First-principles data

formula	symmetry	case	method	result	measured
ScAl5N6	P-4m2	+1.6% biaxial strain in the (110) plane	r2SCAN	lattice constant a 3.139 Å; lattice constant c 13.62 Å; density 3.267 g/cm³; mean distance to the nearest neighbour 1.925 Å; shortest distance from Al to its first shell of neighbours 1.910 Å; longest distance from Al to its first shell of neighbours 1.913 Å	-
ScCu4Ga3O8	P2/m	Cd substituting for Ga (site 3 of 3), 1/6 substitution	r2SCAN	lattice constant a 5.355 Å; lattice constant b 3.092 Å; lattice constant c 11.39 Å; mean distance from the doped site to its 6 nearest neighbours 2.216 Å; change in volume per atom 3.861 %	-
FeNi2B	Pnma	+1.5% (001) biaxial strain	PBEsol	lattice constant a 5.308 Å; lattice constant b 6.671 Å; lattice constant c 4.264 Å; density 8.096 g/cm³; mean distance to the nearest neighbour 2.031 Å; shortest distance from Ni to its first shell of neighbours 2.019 Å	-
AgZn4	C2/m	-	r2SCAN	lattice constant a 9.074 Å; lattice constant b 2.815 Å; lattice constant c 6.622 Å; density 8.315 g/cm³; mean distance to the nearest neighbour 2.682 Å; β of the conventional cell 119.3 °	-
B2 RuAl	Pm-3m	-	rVV10	lattice constant a 3.021 Å	a = 2.992 Å (diffraction)
WTi2C2Si	P63/mmc	Bi substituting for Si, 1/8 substitution	r2SCAN	lattice constant a 3.097 Å; lattice constant c 17.62 Å; mean distance from the doped site to its 6 nearest neighbours 2.811 Å; change in volume per atom 1.813 %	-
BiSb6As	R3m	-	PBEsol	lattice constant a 8.571 Å; lattice constant c 11.22 Å; density 7.079 g/cm³; mean distance to the nearest neighbour 2.848 Å	-
FeCo2Ga	Fm-3m	-	PBEsol	lattice constant a 5.637 Å	a = 5.737 Å (298 K)
WGe2	I4/mmm	Sc substituting for W, 1/9 substitution	r2SCAN	lattice constant a 3.340 Å; lattice constant c 8.249 Å; mean distance from the doped site to its 10 nearest neighbours 2.771 Å; change in volume per atom 1.817 %	-
orthorhombic perovskite AgNbO3	Pbcm	-	vdW-DF-cx	lattice constant a 5.540 Å; lattice constant b 5.611 Å; lattice constant c 15.563 Å	a = 5.547, b = 5.604, c = 15.642 Å (polycrystal, 295 K, on the paper's own axes)
Mg3CdHg2S6	C2/m	-	PBEsol	lattice constant a 6.817 Å; lattice constant b 11.80 Å; lattice constant c 7.466 Å; density 4.518 g/cm³; mean distance to the nearest neighbour 2.375 Å; β of the conventional cell 107.6 °	-
BN	F-43m	-	revTPSS	lattice constant a 3.615 Å	a = 3.616 Å (cubic, 300 K)
BaAgGa3	I4mm	+0.8% (001) biaxial strain	r2SCAN	lattice constant a 4.573 Å; lattice constant c 11.09 Å; density 6.505 g/cm³; mean distance to the nearest neighbour 2.846 Å; shortest distance from Ag to its first shell of neighbours 2.680 Å; longest distance from Ag to its first shell of neighbours 2.706 Å	-
matlockite-type SrClF	P4/nmm	-	BEEF-vdW	lattice constant a 4.206 Å; lattice constant c 7.129 Å	a = 4.126, c = 6.958 Å
Sc2MnAgC	P4/mmm	-	r2SCAN	lattice constant a 4.579 Å; lattice constant c 3.901 Å; density 5.375 g/cm³; mean distance to the nearest neighbour 2.297 Å; shortest distance from Mn to its first shell of neighbours 1.950 Å; longest distance from Mn to its first shell of neighbours 1.950 Å	-
CsAcTeSe	R3m	-1% uniaxial strain parallel to [11-20]	r2SCAN	lattice constant a 4.736 Å; lattice constant c 26.49 Å; density 5.521 g/cm³; mean distance to the nearest neighbour 3.344 Å; shortest distance from Te to its first shell of neighbours 3.341 Å; longest distance from Te to its first shell of neighbours 3.348 Å	-